Computed values

* Ge2 La5 Sn2 (space group Cmce): DFT-r2SCAN net magnetic moment 0.10 μB/atom
* C5H5Ag2Cl2NS (space group P21/c): r2SCAN+rVV10 quadrupole coupling size (S) 27.5 MHz, highest NQR line (S) 14.0 MHz
* Al1 Cu1 Sc4 (space group Cm): DFT-r2SCAN bulk modulus 70 GPa
* Co1 Ta1 (space group R-3m): vdW-DF-C09 net magnetic moment 0.36 μB/atom
* silver(001) on a Sn-terminated calcium stannate (010) substrate: r2SCAN+rVV10 with HSE06 band edges electron barrier 1.32 eV
* Cl6 K1 Np1 (space group P-31c): r2SCAN+rVV10 sizes of spin moments (with spin-orbit coupling, Np) 1.92 μB
* Cs1 H5 N2 O6 S2 (space group P212121): r2SCAN+rVV10 calculated band gap 5.88 eV
* B2 C8 Cu1 N8 (space group C2/m): DFT-HSE06 calculated least direct gap 4.82 eV
* Al2 Fe1 Mn2 Ti2 V1 (space group P-4m2): DFT-PBEsol (remark: doubtful) net magnetic moment 0.08 μB/atom
* Ta4 Ti1 W3 (space group Pmmm): DFT-r2SCAN colour CIELAB (L*) 75, colour CIELAB (a*) 2, colour CIELAB (b*) 1, colour CIELAB (C*) 3
* Ca1 Pb4 S2 Se3 (space group Cm): DFT-r2SCAN lowest optical phonon at the zone centre (negative if imaginary) 16.80 cm⁻¹, mean electronic relative permittivity 12.18, long-wavelength refractive index (mean over directions) 3.490
* Al2 Ir2 Mn1 Ni1 V2 (space group P-4m2): DFT-r2SCAN field gradient Vzz (Al) -0.70 ×10²¹ V/m², field gradient's asymmetry (Al) 0.00, quadrupole coupling size (Al) 2.49 MHz, highest NQR line (Al) 0.747 MHz
* Heusler Ni2CuSn: DFT-r2SCAN lattice constant a 5.916 Å, density 9.612 g/cm³, mean distance to the nearest neighbour 2.562 Å, shortest distance from Sn to its first shell of neighbours 2.562 Å, longest distance from Sn to its first shell of neighbours 2.562 Å; vs measured: a = 5.932 Å (diffraction)
* CsK2WF6 (space group P21/c): r2SCAN+U mean electron effective mass 0.56 m_e
* Cr1 Mg1 O12 P3 Ti1 (space group R3c): r2SCAN+U and HSE06 (remark: signs depend on the cell's orientation) piezoelectric strain coefficient (d15) -2.1 pC/N, piezoelectric strain coefficient (d22) 0.4 pC/N, piezoelectric strain coefficient (d31) -0.1 pC/N, piezoelectric strain coefficient (d33) -0.4 pC/N
* scheelite-type BaWO4 (space group I41/a): evGW0@r2SCAN calculated smallest direct gap 7.487 eV
* Er2 Ge2 Mg1 (space group P4/mbm), n-type carriers: DFT-HSE06 Seebeck coefficient at 900 K (doping 1e+18 per cm³) 3 μV/K, Seebeck coefficient at 900 K (doping 1e+19 per cm³) 3 μV/K, Seebeck coefficient at 900 K (doping 1e+20 per cm³) 4 μV/K, Seebeck coefficient at 900 K (doping 1e+21 per cm³) 5 μV/K
* C13H10BrNO (space group P-1): r2SCAN+rVV10 shear modulus 7.5 GPa, Young's modulus 18.9 GPa, Poisson ratio 0.26, density 1.77 g/cm³, hydrostatic bulk modulus 12.4 GPa, universal anisotropy index 2.4
* B1 Br1 O3 Pb2 (space group P321): DFT-r2SCAN mean phonon frequency (Pb) 82 cm-1, mean phonon frequency (B) 876 cm-1, mean phonon frequency (O) 456 cm-1, mean phonon frequency (Br) 64 cm-1
* BS (space group Fmm2), on the lattice of BSe: SevenNet-0+D3(BJ) (machine-learned potential) (remark: doubtful: it relaxed to a cell whose proportions differ from the given one's by over 8%) lowest optical phonon at the zone centre (negative if imaginary) 143.5 cm⁻¹
* Ca1 Co1 La3 (space group Pm-3m): DFT-r2SCAN interband ε2 (0.5 eV) 85, interband ε2 (0.75 eV) 66, interband ε2 (1 eV) 33, interband ε2 (1.25 eV) 20, interband ε2 (1.5 eV) 19, interband ε2 (2 eV) 17
* PdAu7 (space group Fm-3m): DFT-r2SCAN density of states within about 0.2 eV of the Fermi level 0.292 states/eV per atom
* AgSiF6 (space group P-1), at 600 K: DFT-r2SCAN median speed (heat carriers along the best direction) 2.2 km/s, median lifetime (heat carriers along the best direction) 1.7 ps
* Ge2 Ir1 Rh1 Y1 (space group P4/nmm): DFT-r2SCAN plasma frequency 4.18 eV, rms Fermi velocity 4.83 ×10⁵ m/s, resistivity times mean free path 14.5 ×10⁻¹⁶ Ω m², lowest plasma frequency 2.87 eV, highest plasma frequency 4.70 eV, resistivity times mean free path along best axis 12.0 ×10⁻¹⁶ Ω m²